{"formula": "BeMgGeTe4", "sg": "I-4", "xc": "PET-MAD-S 1.6 (machine-learned potential)", "B_0 [GPa]": 32}
{"formula": "C4 Hf5 P1", "sg": "Immm, #71", "xc": "r2SCAN+D3(BJ)-ATM", "electronic DOS in a window of about ±0.2 eV centered on the Fermi energy [states/eV per atom]": 0.145}
{"formula": "X2-Y2SiO5", "sg": "C2/c", "case": "-1% biaxial strain in the (001) plane", "lab value": "unstrained Y2SiO5 (C2/c): volume 13.32 Å³/atom (diffraction)", "xc": "r2SCAN", "cell volume per atom [Å³/atom]": 13.2}
{"formula": "film of crystalline Ta3ZrN4 on amorphous ZrO2", "xc": "r2SCAN with HSE06 band edges", "remark": "a learned potential made the glass; doubtful", "p-type Schottky barrier [eV]": 3.632}
{"formula": "rhombohedral Ca3SiO5", "sg": "R3m", "xc": "HSE06", "theoretical band gap [eV]": 4.82}
{"formula": "LaFeGa", "sg": "C2/m", "xc": "r2SCAN", "rigidity modulus [GPa]": 28.2, "modulus of elasticity in tension [GPa]": 72.4, "Poisson's ratio": 0.29, "calculated density [g/cm³]": 6.78, "modulus of hydrostatic compression [GPa]": 53.5, "universal anisotropy factor A_U": 3.0}
{"formula": "wolframite-type NiMoO4", "sg": "P2/c, #13", "xc": "r2SCAN", "cell volume per atom [Å³/atom]": 10.5}
{"formula": "In1 Ir1 Mg2", "sg": "P63/mmc, #194", "xc": "r2SCAN", "ħω_p [eV]": 5.24, "rms electron group velocity at E_F [×10⁵ m/s]": 6.73, "electrical resistivity times electron MFP [×10⁻¹⁶ Ω m²]": 13.0, "lowest Drude plasma frequency [eV]": 4.63, "max. plasma freq. [eV]": 5.52, "product of bulk resistivity and mean free path (ρ_0λ) along the optimal axis [×10⁻¹⁶ Ω m²]": 12.6}
{"formula": "C14 YMg2", "sg": "P63/mmc", "xc": "r2SCAN", "rigidity modulus [GPa]": 27.3, "modulus of elasticity in tension [GPa]": 68.1, "Poisson's ratio": 0.25, "calculated density [g/cm³]": 2.92, "modulus of hydrostatic compression [GPa]": 44.8, "universal anisotropy factor A_U": 0.16}
{"formula": "Ba3 O9 V2 Zr1", "sg": "C2, #5", "xc": "r2SCAN+U", "pressure coefficient of the band gap dE_g/dP [meV/GPa]": -47.5, "theoretical volume deformation potential of the band gap a_V [eV]": 6.06, "d ln μ/d ln V of the magnetic moment μ": 0.69, "modulus of hydrostatic compression [GPa]": 127}
{"formula": "O5 Rh1 Sc1 Sr2", "sg": "Cmc21, #36", "xc": "r2SCAN", "bulk modulus divided by modulus of rigidity": 2.30, "v_l [km/s]": 5.30, "shear sound velocity [km/s]": 2.78, "average sound velocity [km/s]": 3.11, "Debye temp. [K]": 390, "minimum lattice thermal conductivity [W/(m·K)]": 1.1}
{"formula": "Cu1 O3 V1", "sg": "Cm, #8", "xc": "r2SCAN", "formation enthalpy [eV atom⁻¹]": -1.87}
{"formula": "Ge1 Hg2 P4 Si1", "sg": "I-4, #82", "xc": "r2SCAN", "position of the strongest Raman peak [cm-1]": 66, "area percentage of the strongest Raman peak": 29, "scattering efficiency of the strongest Raman line [×10⁻⁹ per cm per sr]": 3900, "sum of the scattering efficiencies of all Raman lines [×10⁻⁹ per cm per sr]": 14000, "directionally averaged high-frequency permittivity": 13.07}
{"formula": "AuPd", "sg": "P-6m2", "xc": "EAM (force field)", "cell volume per atom [Å³/atom]": 15.9}
{"formula": "NaNpS2", "sg": "I41/amd", "xc": "r2SCAN", "cell volume per atom [Å³/atom]": 23.9}
{"formula": "K1 Mo1 O6 Te1", "sg": "P-31c, #163", "xc": "r2SCAN", "mean local plus induced spin moment per Mo atom [μB]": 0.80}
{"formula": "C8H10N4O5", "sg": "P-1, #2", "xc": "r2SCAN+rVV10", "cell volume per atom [Å³/atom]": 9.0}
{"formula": "Fe3 O4", "sg": "Imma, #74", "lab value": "Fe3 O4 (magnetite, α, Fd-3m): formation enthalpy -1118.4 kJ/mol (298 K)", "xc": "r2SCAN+U", "formation enthalpy [eV atom⁻¹]": -1.63}
{"formula": "TaRu2Pt", "sg": "P4/mmm", "xc": "r2SCAN", "reflectivity for light of wavelength 450 nm [%]": 63, "reflectivity for light of wavelength 550 nm [%]": 61, "reflectivity for light of wavelength 633 nm [%]": 58, "reflectivity for light of wavelength 650 nm [%]": 57}
{"formula": "Ca1 F2", "sg": "Fm-3m, #225", "case": "at 600 kelvin", "xc": "r2SCAN", "median mean free path of heat-carrying phonons [nm]": 3.9, "median phonon group velocity (heat-carrying modes) [km/s]": 3.6, "median relaxation time τ of the heat carriers [ps]": 0.96}
{"formula": "P1 Ru1 Sr1", "sg": "P4/nmm, #129", "xc": "MACE-MPA-0 (machine-learned potential)", "cell volume per atom [Å³/atom]": 24.4}
{"formula": "Br6 Np1 Sr1", "sg": "C2/m, #12", "xc": "r2SCAN+rVV10", "magnetic moment per atom [Bohr magnetons per atom]": 0.38}
{"formula": "Cr1 Gd2 Mg1 O6", "sg": "P-1, #2", "xc": "r2SCAN+U shifted to the HSE06 gap", "long-wavelength index of refraction": 2.17, "high-frequency dielectric constant": 4.69, "index of refraction at 589 nm": 2.25, "long-wavelength refractive-index anisotropy": 0.144, "birefringence at 589 nm": 0.215, "direct absorption onset at α = 1 μm⁻¹ [eV]": 2.63}
{"formula": "Mg1 Ni2 O6 Te1", "sg": "P21/c, #14", "xc": "r2SCAN+U", "electric field gradient V_zz at Mg [×10²¹ V/m²]": -3.31, "quadrupole asymmetry parameter for magnesium": 0.84, "unsigned quadrupole coupling constant (QCC) of Mg [MHz]": 15.9, "highest NQR transition frequency for Mg [MHz]": 4.32, "electric field gradient V_zz at Ni [×10²¹ V/m²]": -4.13, "quadrupole asymmetry parameter for nickel": 0.61}